Simulation summary

Formula & Space group & Method & Result & experiment \\
\hline
Sr$_3$Pd$_2$Sn$_4$ & #12 & DFT-r2SCAN & σ$_{abs}$/V for a small spherical nanoparticle in water at λ = 400–700 nm 16 μm²/μm³; σ$_{abs}$/V for a small spherical nanoparticle in water at λ = 700–1350 nm 3.6 μm²/μm³ & - \\
orthorhombic bixbyite manganese(III) oxide & - & SCAN & Mn spin moment 3.25 μB & ordered moment 3.5 μB (for Mn, 2 K, neutron powder diffraction) \\
Mn$_3$GeC & #63 & DFT-r2SCAN & mean Bader basin volume V$_{Bader}$ of Mn 10.6 Å^3; mean Bader basin volume V$_{Bader}$ of Ge 17.4 Å^3; mean Bader basin volume V$_{Bader}$ of C 9.9 Å^3 & - \\
TiPb$_2$O$_6$ & #162 & DFT-PBEsol & hole eff. mass (directional harmonic avg.) 0.657 m_e; arithmetic mean of the Voigt and Reuss shear moduli 76.88 GPa; polycrystalline Young's modulus (Hill) 200.2 GPa; C11 286.0 GPa; C12 149.2 GPa & - \\